[r2SCAN] Ba2Cu2Se in R-3m: volume = 29.4 Å^3/atom
[PBE] NaCl-type manganese mononitride: volume = 8.9 Å^3/atom
[PET-OMAD-S (machine-learned potential)] antifluorite dimagnesium stannide, at 1 GPa: volume = 25.0 Å^3/atom [experiment: Mg2Sn (Fm-3m) at ambient pressure: volume = 25.80 Å³/atom (diffraction)]
[r2SCAN] BaPdIn in P2₁3: volume = 31.4 Å^3/atom